Computed values

Within DFT-PBEsol, rock-salt CaSe (+2% uniaxial deformation along [001]) is found to have a theoretical density of 3.868 g/cc, an average nearest-neighbor distance ⟨dNN⟩ of 2.923 Å, a distance from selenium to the closest atom in its first coordination shell of 2.923 Å, a maximum distance from Se to its first-shell neighbors of 2.990 Å and a ⟨ε⊥⟩ of -0.267 %. When unstrained CaSe (Fm-3m) is measured, the density is 3.8 g/cm³.
3C-SiC [F4̄3m, No. 216] was studied in PW91, where its calculated band-gap energy equals 1.59 eV. When it is measured, the band gap is 2.3 eV (3C, indirect).
fluorite-type NiSi₂ (at 8 gigapascals) was studied in GFN1-xTB (tight binding) (remark: without LO-TO splitting), where its maximum zone-center phonon frequency (no LO-TO splitting) equals 247 cm^-1.
Within DFT-PBE, ScAuGe [P6₃mc, No. 186] is found to have an atomic volume of 19.0 Å³ per atom. In the lab, it shows a volume of 18.34 Å³/atom (diffraction).
Within r2SCAN+rVV10, RbICl₂ [Pnma, No. 62] is found to have a theoretical density of 3.64 g/cc, a formation energy with respect to competing phases of -38 meV per atom and a cohesive energy of 2.56 eV per atom.
PbS [Cmcm, No. 63] was studied in r2SCAN+rVV10, where its enthalpy of formation equals -0.65 eV per atom. Measurements on PbS (Fm-3m) find a formation enthalpy of -100.4 kJ/mol, or -0.5203 eV/atom (298 K).
Within DFT-r2SCAN, CaZn2As2 [P-3m1] is found to have an atomic volume of 20.8 Å³ per atom. Experimentally, it has a volume of 21.03 Å³/atom (diffraction).
Within DFT-HSE06, BaCaNH [P4/nmm, No. 129] is found to have a calculated lowest direct bandgap of 2.35 eV.
LaPt₃P [P4/nmm, No. 129] was studied in a learned potential, quasi-harmonic to first order, on a structure that the potential relaxed and DFT didn't, where its direction-averaged linear CTE at room temperature (MLIP) equals 10.2 ×10⁻⁶ K⁻¹, its mean αL (ML potential, 300–1000 K) equals 10.6 ×10⁻⁶ K⁻¹, its average Grüneisen parameter at room temperature from a machine-learning potential equals 2.44, its (∂P/∂T)_V at room temperature from a machine-learned interatomic potential equals 5.29 MPa/K, its αa(300 K) from a machine-learned interatomic potential equals 16.0 ×10⁻⁶ K⁻¹ and its MLIP-predicted axial thermal expansion coefficient αb at room temperature equals 16.0 ×10⁻⁶ K⁻¹.
Li3Au [Fm-3m] (+3% uniaxial strain along [001]) was studied in DFT-r2SCAN, where its DOS within ~0.2 eV of EF equals 0.301 states/eV per atom, its average Fermi velocity equals 7.886 10⁵ m/s, its directionally averaged bare plasma frequency equals 6.091 eV, its Drude plasma frequency for light polarized in the basal plane equals 6.073 eV, its Drude plasma frequency for light polarized along c equals 6.126 eV and its energy relative to the unstrained structure equals 0.438 meV per atom.
Nb [Im-3m] (at 6 GPa) was studied in DFT-PBEsol, where its DOS within ~0.2 eV of EF equals 1.475 states/eV per atom and its average Fermi velocity equals 5.793 10⁵ m/s.
ordered ZnSe₀.₅Te₀.₅ [P4̄m2, No. 115] was studied in DFT (LDA), where its conduction-band effective mass equals 0.09 m0.
Within DFT-r2SCAN, Sc₂TiN₃ [P3̄m1, No. 164] is found to have a lowest principal plasma energy of 2.97 eV, a flat-surface absorptance averaged over the solar spectrum of 56 %, a LSPR quality factor −ε′/ε″ (λ = 633 nm) of 0.00, a reflectance at 633 nm of 19 %, a T_vis (daylight, 10 nm thick film) of 67 % and a ΔR between polarizations at 633 nm of 10 points.
2H-LiNbS₂ (at 12 gigapascals) was studied in DFT (LDA), where its conduction-band effective mass equals 0.46 m0.
Within r2SCAN+D3(BJ), 2H-SnS₂ [P3̄m1, No. 164] is found to have an atomic volume of 22.9 Å³ per atom.
Within r2SCAN+rVV10, cubic RbSnI₃ is found to have an atomic volume of 46.3 Å³ per atom. In experiments on RbSnI3 (Pnma), the volume is 41.84 Å³/atom (diffraction).
Within DFT-PBEsol, TiTaRu₂ [P4/mmm, No. 123] is found to have a lowest ω_opt(Γ) (< 0 if imaginary) of 129.0 cm^-1.
Within r2SCAN+rVV10, KCrTe [P4/nmm] is found to have a magnetization M of 0.00 μB/atom.
Within PET-OMat-S+D3(BJ) (machine-learned potential), a 2D slab of MoSSe [Cm, No. 8] (3 monolayers) is found to have a cleaving energy of 0.54 J/m^2.
Within DFT-PBEsol, ordered GaP₀.₅Sb₀.₅ [P4̄m2, No. 115] (remark: doubtful: the gap is so narrow that the bands may be crossed or inverted) is found to have a calculated Eg (direct) of 0.090 eV.
Li₂Ca₂La₂Te₅ [Imm2, No. 44] was studied in DFT-PBE, where its theoretical density equals 5.02 g/cc, its formation energy with respect to competing phases equals 80 meV per atom, its cohesive energy equals 3.89 eV per atom and its density of states at the Fermi level equals 0.31 per eV per atom.
Cs2Sr(N3)4 [Cmcm] was studied in DFT-r2SCAN, where its calculated Kane energy at the minimum direct band gap equals 0.00 eV.
Within DFT-PBE, BaAl2TiSe6 [P1] is found to have a theoretical density of 4.19 g/cc, a formation energy with respect to competing phases of 111 meV per atom and a cohesive energy of 4.13 eV per atom.
Within r2SCAN+rVV10, MgIn2Se4 [Imma] is found to have a theoretical density of 5.31 g/cc, a formation energy with respect to competing phases of 10 meV per atom and a cohesive energy of 3.47 eV per atom.
PbSbTe [P3̄m1, No. 164] was studied in DFT-r2SCAN, where its enthalpy of formation equals -0.23 eV per atom.
Cu-doped SnS (10^19.6 cm⁻³) grown at 500 °C with an anion share of 0.98 was studied in VASP (PBEsol), where its log₁₀(p/cm⁻³) equals 19.80, its log10 of the compensating charge density in cm⁻³ equals 17.03 and its thermodynamic supersaturation equals 0.0377 eV.
zinc-blende CdTe [F-43m] was studied in DFT-PBE, where its directionally averaged hole effective mass (harmonic mean) equals 0.135 m0. Experiment gives CdTe (F-43m) a hole mass of 0.63 m_e.
Within DFT-PBEsol, YAu [Pm3̄m, No. 221] (lattice parameters set to YCu values) is found to have an average nearest-neighbor distance ⟨dNN⟩ of 2.965 Å and a mean distance d_avg of the 8 nearest atoms from the Au site of 2.965 Å.
TiIrSi [Pnma, No. 62] was studied in DFT-r2SCAN, where its enthalpy of formation equals -1.07 eV per atom.
Within DFT-r2SCAN, MnO(OH) [Pc, No. 7] is found to have a calculated lowest direct bandgap of 0.93 eV.
Within DFT-r2SCAN, Ba [Im3̄m, No. 229] is found to have a theoretical density of 3.51 g/cc. In experiments on it, the density is 3.62 g/cm³ (bcc, 293 K).
Within DFT-PBEsol, SrMg₂N₂ [P3̄m1, No. 164] (under biaxial strain of +1.6% in the (0001) plane, other dimensions fixed) is found to have a calculated band-gap energy of 1.67 eV.